DFT results

Co1 Fe1 Rh2 in I-4m2 | DFT (r2SCAN) | mean Bader charge (Fe) 0.62 e | mean Bader charge (Co) 0.30 e | mean Bader charge (Rh) -0.46 e
2H-MoS2 in P63/mmc, F on S's site next to Ta on Mo's site | hybrid DFT (HSE06) | net spin moment (charge 0) 0 μB | net spin moment (charge -1) 1 μB
As1 Bi1 Ca2 O6 in Cmc21 | DFT (PBEsol) | bulk modulus 72 GPa
Nb1 Pt1 Zr2 in Ama2 | DFT (r2SCAN) | volume 19.1 Å³ per atom
Rh1 Ti1 Zn1 in Cmcm | DFT (r2SCAN) | bulk modulus 168 GPa
thenardite (sodium sulfate) in Fddd | DFT (r2SCAN) (remark: without LO-TO splitting) | highest zone-center phonon 1150 cm⁻¹; vs experiment: highest zone-centre phonon 1154 cm⁻¹ (thenardite, Raman spectroscopy)
Al2 Cu1 Rh1 in Fm-3m | r²SCAN, from the optical spectrum | plasma energy of the free electrons 7.46 eV
Ir2 Ni2 Rh3 in P-1 | DFT (r2SCAN) | magnetisation 0.25 T | spin polarisation at Fermi level 10 %